First-principles data

crystal  symmetry  system  lab value  method  remark  result
a-O-Zr-Al (18.2 at.% Zr and 18.2 at.% Al, balance O)  -  aluminum-site vacancy (V_Al)  -  HSE  this method missed its lab check; a learned potential made the glass; only 3 of 6 sites gave a value  std. dev. over sites, vertical level vs. VBM, -3 → -2 0.08 eV
YCuZrS4  Imma  -  -  r²SCAN  -  b-axis electron effective mass 0.23 m0; conduction-band effective mass along c 0.25 m0; effective mass of electrons along the crystallographic a axis 0.28 m0
amorphous silicon aluminum oxynitride (Si0.66Al0.34O0.483N0.898)  -  -  -  r²SCAN with HSE06's shift  a learned potential made the glass  calculated band gap energy by the Tauc method 4.869 eV; refractive index at 633 nm 1.898
MnFe4SiB2  I4/mcm  at 600 kelvin  -  r²SCAN  metallic, and in good metals electrons carry most of the heat; the lattice part leaves out scattering by electrons, so may be too high  lattice thermal conductivity (κl) along [100] 7.4 W/(m·K); lattice thermal conductivity κl in the b direction 7.4 W/(m·K); lattice thermal conductivity along [001] 7.5 W/(m·K)
TlBa2TaO6  I4/m  -  -  r²SCAN shifted to the HSE06 gap  -  threshold energy for direct absorption of 1 per micrometer 4.54 eV; calculated optical absorption onset relative to Eg 0.75 eV; threshold energy for direct absorption of 10 per micrometer 4.84 eV; direct absorption coefficient at 589 nm 0.00 per μm; ideal solar cell efficiency for a 0.5 μm thick absorber with direct absorption only 0.0 %
CrSbSe4  C2/m  -  -  r²SCAN+rVV10  -  magnetic moment 0.00 μB/atom
hexagonal WC(10-10)/cubic AcH2(110) junction  -  -  -  r²SCAN+rVV10  -  work of separation (WoS) 2.17 J/m²; minimum atom–atom distance between film and substrate 2.53 angstrom; junction contact potential 3.69 eV
Pd3Zn  I4/mmm  -  -  r²SCAN  -  density of states at the Fermi level 0.93 per eV per atom
Y3C2  P-3m1  -  -  rev-vdW-DF2  -  V/N 20.5 Å3/atom
K2Ge2S5·H2O  P1  temperature: 300  -  Boltzmann equation in r²SCAN  -  average frequency-normalised phonon linewidth at room temperature (Boltzmann transport, r2SCAN) 12.41 %
Ca2AlRhO6  C2/m  -  -  HSE  -  maximum magnitude of the atomic-sphere moment μ(Rh) 0.96 μB; maximum magnitude of the atomic-sphere moment μ(O) 0.13 μB
C19H13BrO3S  P-1  oxygen-site nitrogen (N_O), 2i site, fractional coordinates 0.28, 0.72, 0.01, in equilibrium with the competing phases the host would decompose into  -  r²SCAN+rVV10 with HSE06 band edges  -  defect formation energy E^f for a mid-gap Fermi level 1.49 eV
Ni2B  I4/mcm  -  formation enthalpy = -63.8 kJ/mol (tetragonal, 298 K)  GGA-PBEsol  -  E_f -0.35 eV per atom
fct FePt  -  -  ordered moment = 2.8 μB (for Fe, by neutron diffraction, on a bulk sample)  LDA  -  near-Fermi-level density of states (DOS, window half-width ≈ 0.4 eV) 0.936 states/eV per atom; spin polarisation of the electronic states near the Fermi level -30.11 %; largest on-site spin moment 2.813 μB
trigonal TiTe2(0001)/cubic ScAs(100) junction  -  -  -  r²SCAN+rVV10  -  work of separation (WoS) 0.45 J/m²; minimum atom–atom distance between film and substrate 3.16 angstrom; junction contact potential 0.69 eV
K2GeTe3O12  R-3m  -  -  r²SCAN  -  electron density-of-states effective mass 0.30 m0; effective DOS Nc (T = 300 K) 4.1e+18 per cm³; energy difference between the first and second conduction bands 4.02 eV; effective mass of holes 3.2 m0; density of states effective mass of holes 7.9 m0; valence band effective density of states Nv at room temperature 5.6e+20 per cm³